With MACE-MPA-0 (machine-learned potential), we obtain for Al1 In1 Se1 Te3 Zn1 [No. 1] (remark: without LO-TO splitting) a highest phonon wavenumber at q = 0 (without LO–TO splitting) of 313 1/cm.
Calculations on Hg8 S6 Se1 Te1 [No. 160] with GGA-PBEsol (remark: without LO-TO splitting) yield a highest phonon wavenumber at q = 0 (without LO–TO splitting) of 278 1/cm.
With r²SCAN, we obtain for β-WSnO<sub>4</sub> (remark: without LO-TO splitting) a highest phonon wavenumber at q = 0 (without LO–TO splitting) of 973 1/cm. Experimentally, WSnO4 (P213) has a highest zone-centre phonon of 955.8 cm⁻¹ (Raman and infrared spectroscopy).
Calculations on thortveitite-type scandium pyrogermanate (+3% biaxial strain in the (100) plane) with GGA-PBEsol (remark: without LO-TO splitting) yield a highest phonon wavenumber at q = 0 (without LO–TO splitting) of 965 1/cm.
Calculations on ZrGa2-type TiAl<sub>2</sub> (-3% biaxial strain in the (100) plane, other dimensions held) with r²SCAN (remark: without LO-TO splitting) yield a highest phonon wavenumber at q = 0 (without LO–TO splitting) of 402 1/cm.
Calculations on Cd2 Cs1 Sb2 Tl1 [No. 164] with GGA-PBEsol (remark: without LO-TO splitting) yield a highest phonon wavenumber at q = 0 (without LO–TO splitting) of 129 1/cm.
With sX-LDA, we obtain for AlAs (aluminum arsenide) [No. 136] (remark: without LO-TO splitting) a highest phonon wavenumber at q = 0 (without LO–TO splitting) of 393 1/cm. Measurements on AlAs (zinc blende, F-43m) find a highest zone-centre phonon of 363 cm⁻¹ (Raman).
With rev-vdW-DF2, we obtain for LuAl2Si2 [P-3m1] (remark: without LO-TO splitting) a highest phonon wavenumber at q = 0 (without LO–TO splitting) of 377 1/cm.
Calculations on Co1 Ir1 Mn1 Pb1 [No. 216] with HSE (remark: without LO-TO splitting) yield a highest phonon wavenumber at q = 0 (without LO–TO splitting) of 197 1/cm.
With r²SCAN+rVV10, we obtain for Ba1 Cu1 La1 S3 [No. 62] (remark: without LO-TO splitting) a highest phonon wavenumber at q = 0 (without LO–TO splitting) of 300 1/cm.
Calculations on C1 Si6 Sn1 [No. 6] (-2.25% biaxial strain in the (100) plane) with r²SCAN (remark: without LO-TO splitting) yield a highest phonon wavenumber at q = 0 (without LO–TO splitting) of 754 1/cm.
With PET-OMat-S (machine-learned potential), we obtain for Ag2 Co3 Ni3 [No. 156] (remark: without LO-TO splitting) a highest phonon wavenumber at q = 0 (without LO–TO splitting) of 281 1/cm.